## Sr2InTa3O11 in P6_3/m, #176
hybrid DFT (HSE06) results
formation enthalpy: -2.88 eV/atom

## NaPdH in P4/mmm, #123
DFT-PBEsol results
formation enthalpy: -0.17 eV/atom

## RbTe6 in C2/c
r²SCAN+rVV10 results
formation enthalpy: -0.31 eV/atom

## lautite (CuAsS) in Pnma
HSEsol results
formation enthalpy: -0.28 eV/atom
experiment: formation enthalpy = -64.11 kJ/mol (298 K, EMF with Cu+ solid electrolyte)

## LaNCl in C2/m, #12
r²SCAN+rVV10 results
formation enthalpy: -2.04 eV/atom

## Hg3Br5Cl in Cmc2_1, #36
r²SCAN+rVV10 results
formation enthalpy: -0.59 eV/atom

## Ca2MnN3 in C2/c
DFT-PBE results
formation enthalpy: -0.67 eV/atom

## LaGe in Cmcm
r²SCAN+rVV10 results
formation enthalpy: -0.94 eV/atom

## Ni3Bi2S2 in Pmmn, #59
DFT (r2SCAN) results
formation enthalpy: -0.30 eV/atom

## SiTeSe in Cc, #9
r²SCAN+rVV10 results
formation enthalpy: -0.27 eV/atom

## NiCrO3 in P-1, #2
r²SCAN+U results
formation enthalpy: -1.71 eV/atom

## SmInSn2 in P4/mmm, #123
DFT-PBEsol results
formation enthalpy: -0.55 eV/atom